Co1 Ru1 Ta1 (space group P63/mmc) by HSE06 → E_f -0.20 eV per atom
Ca3Ni4Zn2 (space group C2/m) by r2SCAN → real part of the dielectric constant at a wavelength of 633 nm -5.2, imaginary part of the dielectric function at 633 nm 14
tetragonal perovskite SrHfO3(001), top layer SrO, then HfO2, from the bulk band edges by r2SCAN → surface electron affinity (EA) -0.28 eV
As1 Bi2 N1 Sr6 (space group P21/c) by r2SCAN+rVV10 → mean Sr Bader volume 22.2 Å3, mean Bi Bader volume 65.9 Å3, mean As Bader volume 43.0 Å3, mean N Bader volume 23.2 Å3
Pt1 Se6 Sn2 (space group R-3) by LDA (remark: doubtful: it relaxed to a cell whose proportions differ from the given one's by over 8%) → atomic volume 22.9 Å^3/atom
In2 Mg6 Ni1 (space group P-62m) by r2SCAN → spectral width of the indefinite-permittivity range 0.00 eV, mean imaginary dielectric constant ε₂ due to interband transitions at wavelengths of 800 to 2500 nm 55
Ce1 Er1 N4 Sm2 (space group P2/m) by HSE06 (remark: 4f levels left out) → calculated bandgap 0.00 eV
potassium(110) on tantalum hemicarbide (01−12) by r2SCAN+rVV10 → ideal work of separation 0.95 J/m^2, work of adhesion (capped at twice the metal surface energy) 0.26 J/m^2, equilibrium contact angle 0 degrees, equilibrium interfacial distance d0 2.60 Å
Cd3 Mg1 S4 (space group P-43m), vanadium substitutional on Mg by r2SCAN+rVV10 with HSE06 band edges → luminescence band width at 300 K for capture of a hole by the defect with charge 0 0.38 eV
Ca1 Se4 Sn3 (space group Pm-3m) by PBEsol → incompressibility 56 GPa
Ce3 K3 Mn1 S8 (space group R-3m) by r2SCAN+rVV10 → Mn quadrupolar coupling constant CQ (absolute value) 10.1 MHz, highest zero-field quadrupole resonance frequency of the Mn nuclei 3.02 MHz
6R-CaGe2 by HSE06 + SOC → 300 K thermoelectric power (TEP) without doping -41 μV K⁻¹, 600 K thermoelectric power (TEP) without doping -63 μV K⁻¹, 900 K thermoelectric power (TEP) without doping -74 μV K⁻¹
Rb3Li2TiF9 (space group P-3m1) by r2SCAN → E_hull 22 meV/atom, cohesive energy Ec 4.53 eV per atom, crystal density 3.65 g/cm3
Hf6C3O2N (space group C2/m) by r2SCAN → volume-normalized absorption cross section of a small nanosphere in water (400–700 nm) 40 μm²/μm³, volume-normalized absorption cross section of a small nanosphere in water (700–1350 nm) 4.1 μm²/μm³
Co1 Ir1 Ta1 (space group Pmmm) by PBEsol → DOS within ~0.4 eV of EF 0.617 states/eV per atom
Ag1 Cs1 F6 In1 (space group Imma) by r2SCAN shifted to the HSE06 gap → calculated absorption onset relative to the band gap 0.13 eV, direct absorption onset at α = 10 μm⁻¹ 3.02 eV, direct contribution to the absorption coefficient at 589 nm 0.00 per μm, ideal solar cell efficiency for a 0.5 μm thick absorber with direct absorption only 6.1 %
SrGa2Se2S2 (space group Cccm) by HSE06 → high-frequency relative permittivity 5.18, optical index n 2.28, optical birefringence 0.321, normal-incidence reflectance below the band gap 0.152, electronic polarizability volume 24.3 Å³ per formula unit
C19H16F4O (space group P-1) by r2SCAN+rVV10 → E_hull 277 meV/atom, cohesive energy Ec 4.98 eV per atom, crystal density 1.46 g/cm3
Cs2PtBrCl5 (space group I4mm) by r2SCAN+rVV10 shifted to the HSE06 gap → real part of the refractive index at 589 nm with the electric field perpendicular to c 1.97, index of refraction along c at a wavelength of 589 nm 2.05
γ-InSe, under uniaxial strain of -3% in the [1-100] direction, other dimensions fixed by HSE06+D3 (remark: without LO-TO splitting) → top zone-centre optical mode 236 1/cm; vs experimental value: unstrained InSe (gamma (layered), R3m): highest zone-centre phonon 227 cm⁻¹ (Raman)
Ca2Cu3GaGe4 (space group P-4m2) by r2SCAN → C11 132 GPa, C12 56.3 GPa, C13 54.9 GPa, C33 165 GPa, C44 42.3 GPa, C66 41.1 GPa
Ac1 Cs1 F4 (space group P4/mmm) by HSE06 → calculated direct gap Eg^dir 8.22 eV, calculated band gap with SOC 7.97 eV, calculated smallest direct gap including spin–orbit coupling (SOC) 7.98 eV
B1 LaN by PBE0 → E_f -1.40 eV per atom; vs experimental value: formation enthalpy -303.34 kJ/mol (rock-salt, 298 K)
Hg2 In1 Rb1 S4 (space group I222) by r2SCAN+rVV10 → E_f -0.70 eV per atom
Mg1 O8 Rh3 Zn2 (space group R-3m) by HSE06 → largest sphere-integrated Rh moment magnitude 0.19 μ_B
Ce6 S14 Si2 Zn1 (space group P3) by r2SCAN → spacing between the uppermost valence band and the next one of like spin 0.00 eV, E_VBM − E_VBM(opposite spin) 1.31 eV
Cu3PSe2S2 (space group Pmn21) by r2SCAN → incompressibility 79 GPa
Al1 Au1 Ca1 Ga1 (space group Cmc21) by r2SCAN → atomic volume 19.7 Å^3/atom
L12 TaCo3 (space group Pm-3m), Mg substituting for Ta, 1 in 8 by PBEsol → substitution energy 2.32 eV
Ga2 P1 Sb1 (space group I-42d) by r2SCAN+rVV10 → largest principal value of the r2SCAN BTE lattice thermal conductivity tensor at 300 K 28.33 W m-1 K-1, relative increase in κph at T = 300 K with all elements monoisotopic (r²SCAN including dispersion forces) 4.01 %
chalcopyrite MgSnAs2 by r2SCAN+rVV10 and r2SCAN → position of the strongest Raman peak 181 1/cm, integrated intensity of the strongest Raman line as a percentage of the total 30, Raman scattering efficiency S of the strongest mode 3300 ×10⁻⁹ per cm per sr, sum of the scattering efficiencies of all Raman lines 11000 ×10⁻⁹ per cm per sr, Tr(ε∞)/3 9.63
Bi1 Br6 Tb1 (space group C2) by r2SCAN+rVV10 → density of states effective mass of holes 4.8 m_0, valence-band effective DOS at 300 K 2.6e+20 cm⁻³, energy separation between the two highest valence bands 0.19 eV